We ran r2SCAN+SOC on AlIn5N3P3 (P3m1, #156) (+1.8% shear strain between [0001] and [1-100]) and found that its electronic DOS in a window of about ±0.4 eV centered on the Fermi energy is 0.053 states/eV per atom, its strain-induced change in total energy is 0.642 meV per atom and its shear stress is 0.589 GPa. We ran DFT (LDA) on the Mo_Ti defect in RuTi2 (I4/mmm, #139) (1 in 18) and found that its electronic DOS in a window of about ±0.4 eV centered on the Fermi energy is 0.889 states/eV per atom. When the neutral V_Pd defect (site 1 of 4) in Fe2Pd9Rh (P4/mmm, #123) (48-atom cell) is calculated with DFT-r2SCAN, the electronic DOS in a window of about ±0.4 eV centered on the Fermi energy is 0.854 states/eV per atom, the spin polarization near the Fermi level is -50.69 %, the total magnetization of the cell is 45.22 μ_B and the maximum spin magnetic moment on a single atom is 3.602 μ_B. We ran DFT-PBEsol on a neutral La vacancy in LaSc2Ga2 (I4/mmm) (25-atom cell) and found that its electronic DOS in a window of about ±0.4 eV centered on the Fermi energy is 1.140 states/eV per atom. When Ag3Ba2Ca6Zn (I4mm, #107) is calculated with HISS, the electronic DOS in a window of about ±0.4 eV centered on the Fermi energy is 0.727 states/eV per atom and the mixing energy relative to BaCa3Zn2 and BaCa3Ag2 in the P4mm structure is 2.373 meV per atom. We ran GFN1-xTB (tight binding) on the neutral V_Se defect (site 1 of 3) in S5Se3TaW3 (P1, #1) (24-atom cell) and found that its electronic DOS in a window of about ±0.4 eV centered on the Fermi energy is 0.276 states/eV per atom. When Mo5TaTiW (P42/mmc, #131) is calculated with LAK, the electronic DOS in a window of about ±0.4 eV centered on the Fermi energy is 0.629 states/eV per atom. We ran OFR2 on A15 SnV3 and found that its electronic DOS in a window of about ±0.4 eV centered on the Fermi energy is 1.331 states/eV per atom. We ran DFT-r2SCAN on ordered Cu2HgSn0.5Ge0.5O4 (Amm2, #38) and found that its electronic DOS in a window of about ±0.4 eV centered on the Fermi energy is 0.404 states/eV per atom. We ran DFT-HSE06 on the neutral Si_Mn defect in BLaMn2Si2 (P4/mmm, #123) (24-atom cell) and found that its electronic DOS in a window of about ±0.4 eV centered on the Fermi energy is 0.267 states/eV per atom, its spin polarization near the Fermi level is -3.48 %, its total magnetization of the cell is 18.78 μ_B and its maximum spin magnetic moment on a single atom is 2.993 μ_B. We ran DFT-r2SCAN on Mo2NbRu3 (P-6m2, #187) and found that its electronic DOS in a window of about ±0.4 eV centered on the Fermi energy is 0.943 states/eV per atom. We ran SOGGA on Ca2PtAl3 (P63/mmc) and found that its electronic DOS in a window of about ±0.4 eV centered on the Fermi energy is 0.364 states/eV per atom. We ran HISS on CaGaZn3 (I4mm, #107) and found that its electronic DOS in a window of about ±0.4 eV centered on the Fermi energy is 0.325 states/eV per atom. When CrNV (P31m, #157) (1 + 1 superlattice) is calculated with TASK, the electronic DOS in a window of about ±0.4 eV centered on the Fermi energy is 0.838 states/eV per atom. When Sb substituting for Ge in Cu2GeS2Se (Imm2) (1 in 5) is calculated with DFT-HSE06, the electronic DOS in a window of about ±0.4 eV centered on the Fermi energy is 0.102 states/eV per atom. We ran HSE03 on Ga2InMg9 (P4/mmm, #123) and found that its electronic DOS in a window of about ±0.4 eV centered on the Fermi energy is 0.361 states/eV per atom. When Ge2SnTe4 (P-1, #2) is calculated with optB86b-vdW, the electronic DOS in a window of about ±0.4 eV centered on the Fermi energy is 0.400 states/eV per atom. We ran DFT-r2SCAN on Al substituting for B in W2B (I4/mcm) (1 in 8) and found that its electronic DOS in a window of about ±0.4 eV centered on the Fermi energy is 0.512 states/eV per atom. We ran DFT-r2SCAN on Ni3HgAlGa (Pmmm) (2 + 2 superlattice) and found that its electronic DOS in a window of about ±0.4 eV centered on the Fermi energy is 0.462 states/eV per atom. When the neutral V_Zr defect (17-fold site) in SSb3Zr5 (P-31m, #162) (54-atom cell) is calculated with DFT-HSE06, the electronic DOS in a window of about ±0.4 eV centered on the Fermi energy is 0.453 states/eV per atom. We ran DFT-HSE06 on AlTa4TiW2 (P4/mmm, #123) (1 + 1 superlattice) and found that its electronic DOS in a window of about ±0.4 eV centered on the Fermi energy is 0.652 states/eV per atom, its polycrystalline shear modulus in the Voigt-Reuss-Hill approximation is 80.80 GPa, its VRH Young's modulus is 213.5 GPa, its elastic stiffness c11 is 321.3 GPa, its elastic stiffness c12 is 152.5 GPa and its elastic stiffness c13 is 143.0 GPa. When the neutral V_N defect (site 3 of 3) in N4OTi8 (P-4m2, #115) (26-atom cell) is calculated with TM, the electronic DOS in a window of about ±0.4 eV centered on the Fermi energy is 0.631 states/eV per atom. When the Sn_Bi defect in Bi3Y4 (I-43d, #220) (1 in 12) is calculated with DFT-HSE06, the electronic DOS in a window of about ±0.4 eV centered on the Fermi energy is 0.851 states/eV per atom. When MnCo2Ge (Fm-3m) is calculated with DFT-r2SCAN, the electronic DOS in a window of about ±0.4 eV centered on the Fermi energy is 0.360 states/eV per atom, the spin polarization near the Fermi level is 63.23 % and the maximum spin magnetic moment on a single atom is 3.226 μ_B. Measurements on MnCo2Ge (Fm-3m) find an ordered moment of 3.25 μB (for Mn, XMCD).